First-principles data

compound & symmetry & system & method & volume [Å^3/atom] & measured \\
\hline
orthorhombic NaVOF4·H2O & #33 & - & DFT (r2SCAN) & 11 & volume = 11.33 Å³/atom (100 K, diffraction) \\
Zr2WTiTe8 & C2/m & - & rVV10 & 29 & - \\
triclinic GaI4In3Te4 & #1 & - & HSE06+D3(BJ) & 36 & - \\
hexagonal NTi3 & #182 & - & DFT (PBEsol) & 13 & - \\
trigonal SSeSn2Te2 & #156 & - & r2SCAN+rVV10 & 28 & - \\
tetragonal Be2Li2PSb & #99 & - & PET-OMat-S (machine-learned potential) & 15 & - \\
rhombohedral N4Ti3 & #166 & - & DFT (PBEsol) & 10 & - \\
trigonal Al2As5Ga4Sb & #156 & - & DFT (r2SCAN) & 24 & - \\
La3Nb2N6 & I4/mmm & - & DFT (r2SCAN) & 15 & volume = 15.17 Å³/atom (155 K, diffraction) \\
tetragonal Co4EuP3 & #123 & - & SevenNet-0 (machine-learned potential) & 14 & - \\
CH3GeNO & Pnma & at 2 GPa & r2SCAN+D3(BJ) & 11 & - \\
tetragonal BCu4Ni2Ti2 & #139 & - & HISS & 12 & - \\